First-principles data

Cs2O (space group Fm-3m) was studied in DFT (r2SCAN), where its V/N equals 30.9 Å3/atom. When Cs2O (R-3m) is measured, the volume is 33.10 Å³/atom (diffraction).
Br2 I1 Li2 Pr1 (space group R3m, #160) was studied in PBEsol, fully quasi-harmonic, where its mean linear thermal expansion coefficient at 300 K (full QHA, PBEsol) equals 42.3 ×10⁻⁶ K⁻¹.
Within r2SCAN+rVV10, Ag2 Al1 Te4 Tl1 (space group I4̄, #82) is found to have a V/N of 32.4 Å3/atom.
Within DFT (r2SCAN), Mo2 Pt1 Ti1 (space group P4₂/mmc, #131) is found to have a calculated energy band gap of 0.00 eV.